Computed values

- CoSc2O in R-3m, -1% [0001] uniaxial strain: PBEsol+DMFT electronic heat capacity coefficient 8.300 mJ/(mol K²)
- SmNi2P2 in Fmmm: PBEsol+DMFT electronic heat capacity coefficient 4.495 mJ/(mol K²)
- CoAl6Ge2 in P-62c: PBEsol+DMFT electronic heat capacity coefficient 15.687 mJ/(mol K²)
- NbSnS2Se2 in P-3m1: PBEsol+DMFT electronic heat capacity coefficient 7.314 mJ/(mol K²)
- B2 CoAl in Pm-3m, +3% shear strain between [001] and [110]: PBEsol+DMFT electronic heat capacity coefficient 2.140 mJ/(mol K²)
- BaLuCuNiO5 in P4mm: PBEsol+DMFT electronic heat capacity coefficient 32.967 mJ/(mol K²)
- LiMgLa2Ru2Si4 in C222, +3% biaxial strain in the (001) plane, other dimensions held: PBEsol+DMFT electronic heat capacity coefficient 18.47 mJ/(mol K²)
- Sc2TiAlC in P4/mmm: PBEsol+DMFT electronic heat capacity coefficient 6.385 mJ/(mol K²)
- Pd2NiIn in P4/mmm: PBEsol+DMFT electronic heat capacity coefficient 55.40 mJ/(mol K²)
- SrIrNiP2 in I-4m2: PBEsol+DMFT electronic heat capacity coefficient 8.300 mJ/(mol K²)
- (010) Pd3Te2 surface in Ibam, 5.5 Å thin film: PBEsol+DMFT electronic heat capacity coefficient 11.005 mJ/(mol K²)
- CoPt2Sn in P4/mmm: PBEsol+DMFT (remark: not the ground state) electronic heat capacity coefficient 40.84 mJ/(mol K²)
- Sc2TiN3 in P-3m1, on the lattice of Sc2HfN3: PBEsol+DMFT electronic heat capacity coefficient 3.762 mJ/(mol K²)
- CoNi3Cu2 in P3m1, uniaxial [11-20] strain of +2.4%, laterally clamped: PBEsol+DMFT electronic heat capacity coefficient 60.96 mJ/(mol K²)
- VPd2Ni in P4/mmm: PBEsol+DMFT electronic heat capacity coefficient 23.628 mJ/(mol K²)
- VSn4S10 in P-3m1: PBEsol+DMFT electronic heat capacity coefficient 65.84 mJ/(mol K²)
- (110) LiLuNiGe surface in F-43m, 4.3 Å thin film: PBEsol+DMFT electronic heat capacity coefficient 2.248 mJ/(mol K²)
- YNbSi in I4/mmm, (100) surface, 7.9 Å film: PBEsol+DMFT electronic heat capacity coefficient 9.957 mJ/(mol K²)
- CrB-type NbB in Cmcm: PBEsol+DMFT electronic heat capacity coefficient 1.304 mJ/(mol K²) [experiment: Sommerfeld coefficient = 1.39 mJ/(mol K²) (roughly)]
- SiCo3Ge2 in P6/mmm: PBEsol+DMFT electronic heat capacity coefficient 6.888 mJ/(mol K²)
- ZrNiSi in P63mc: PBEsol+DMFT electronic heat capacity coefficient 2.217 mJ/(mol K²)
- Sc2FeAl4Ge2 in I4/mmm: PBEsol+DMFT electronic heat capacity coefficient 10.440 mJ/(mol K²)
- TiV3W8 in P-4m2: PBEsol+DMFT electronic heat capacity coefficient 45.65 mJ/(mol K²)
- ordered W0.5Mo0.5O2 in Cmmm, -1.5% [001] uniaxial strain: PBEsol+DMFT electronic heat capacity coefficient 2.328 mJ/(mol K²)
- ordered Zr0.8Ti0.2O in C2/m: PBEsol+DMFT electronic heat capacity coefficient 1.760 mJ/(mol K²)
- PtCo2 in Fd-3m: PBEsol+DMFT electronic heat capacity coefficient 57.45 mJ/(mol K²)
- CaTiPt2Ge in I-4m2: PBEsol+DMFT electronic heat capacity coefficient 9.325 mJ/(mol K²)
- Ni5AgSe in P4/mmm, keeping the Pd5AgSe lattice: PBEsol+DMFT electronic heat capacity coefficient 142.17 mJ/(mol K²)
- V2TiZr2N5 in R3m: PBEsol+DMFT electronic heat capacity coefficient 41.57 mJ/(mol K²)
- MnCu4Al5 in P4/mmm, (100)-plane biaxial strain: -2.25%, cell clamped out of plane: PBEsol+DMFT electronic heat capacity coefficient 26.24 mJ/(mol K²)
- Fe2AlB2 MAB phase: PBEsol+DMFT electronic heat capacity coefficient 27.205 mJ/(mol K²)
- MgTiAu4 in Cmmm: PBEsol+DMFT electronic heat capacity coefficient 6.618 mJ/(mol K²)